{"compound": "BIn₆", "space_group": "C2/m, No. 12", "method": "r2SCAN", "calculated electronic band gap [eV]": 0.00}
{"compound": "InLiS₂", "space_group": "P3m1, No. 156", "method": "HSE06", "calculated electronic band gap [eV]": 3.21, "observed": "InLiS2 (orthorhombic, Pna21): band gap = 3.57 eV"}
{"compound": "BaO₂Sr", "space_group": "R3̄m, No. 166", "method": "HSE06", "calculated electronic band gap [eV]": 3.98}
{"compound": "MoTe15O48", "space_group": "R-3", "method": "r2SCANh", "calculated electronic band gap [eV]": 3.01}
{"compound": "Ag₄Br₅Na", "space_group": "I4/mmm, No. 139", "system": "(001) in-plane biaxial strain of -0.8%", "method": "HSE06", "calculated electronic band gap [eV]": 2.18}
{"compound": "LiBaPb2", "space_group": "P21/m", "method": "HSE06", "calculated electronic band gap [eV]": 0.00}
{"compound": "AgO₂Rb", "space_group": "Pmmm, No. 47", "method": "N12", "calculated electronic band gap [eV]": 0.79}
{"compound": "Ruddlesden–Popper O₁₀Sr₄Ti₃", "system": "(001) in-plane biaxial strain of -1%", "method": "LC-ωPBE+SOC", "calculated electronic band gap [eV]": 8.68, "observed": "O10Sr4Ti3 (I4/mmm): band gap = 3.39 eV (film, 49.3 nm, in the basal plane, ellipsometry and reflectivity)"}
{"compound": "CsSe₃YZn", "space_group": "Cmcm, No. 63", "system": "r2SCAN+rVV10 optimized structure", "method": "evGW0", "calculated electronic band gap [eV]": 4.00, "observed": "band gap = 2.29 eV ((001) face, optical)"}
{"compound": "HfO₂₀Ta₆Te", "space_group": "P4̄m2, No. 115", "method": "evGW0", "calculated electronic band gap [eV]": 2.31}
{"compound": "CoCuPd₂", "space_group": "P4/mmm, No. 123", "method": "HSE06", "calculated electronic band gap [eV]": 0.00}
{"compound": "RbSe₄TeTl", "space_group": "Cm, No. 8", "system": "cell parameters taken from KTlTeSe₄", "method": "r2SCAN", "calculated electronic band gap [eV]": 0.92}
{"compound": "CdCl₆KPu", "space_group": "P3̄1c, No. 163", "method": "HSE06", "calculated electronic band gap [eV]": 3.68}
{"compound": "O₁₂Sr₄Ta₃V", "space_group": "C2/m, No. 12", "method": "r2SCAN", "calculated electronic band gap [eV]": 0.00}
{"compound": "CoRh2Sb3", "space_group": "Pnma", "system": "no spin", "method": "r2SCAN+rVV10", "calculated electronic band gap [eV]": 0.00}
{"compound": "Mn₂Na₁₄O₉", "space_group": "P3̄, No. 147", "method": "HSE06", "calculated electronic band gap [eV]": 1.97}
{"compound": "Al₂ScZr₂", "space_group": "P4/mbm, No. 127", "method": "r2SCAN", "calculated electronic band gap [eV]": 0.00}
{"compound": "Cs3(B12H12)At", "space_group": "R-3m", "method": "r2SCAN", "calculated electronic band gap [eV]": 4.66}
{"compound": "BaInPt₂Sn", "space_group": "P2₁/m, No. 11", "system": "(010) surface plane, 4.7 Å slab", "method": "WC", "calculated electronic band gap [eV]": 0.00}
{"compound": "MgZn3Se4", "space_group": "I-42m", "method": "an optimally tuned hybrid with spin-orbit coupling", "calculated electronic band gap [eV]": 3.29}
{"compound": "MgHgZn2Te4", "space_group": "I-4", "method": "G0W0 with spin-orbit coupling", "calculated electronic band gap [eV]": 1.76}
{"compound": "Tl2GeS3", "space_group": "P-1", "method": "HSE06", "calculated electronic band gap [eV]": 2.19, "observed": "band gap = 2.3 eV"}
{"compound": "STi", "space_group": "P6₃/mmc, No. 194", "method": "HSE06", "calculated electronic band gap [eV]": 0.00}
{"compound": "CoIn₃", "space_group": "P4₂/mnm, No. 136", "method": "revTPSS", "calculated electronic band gap [eV]": 0.00}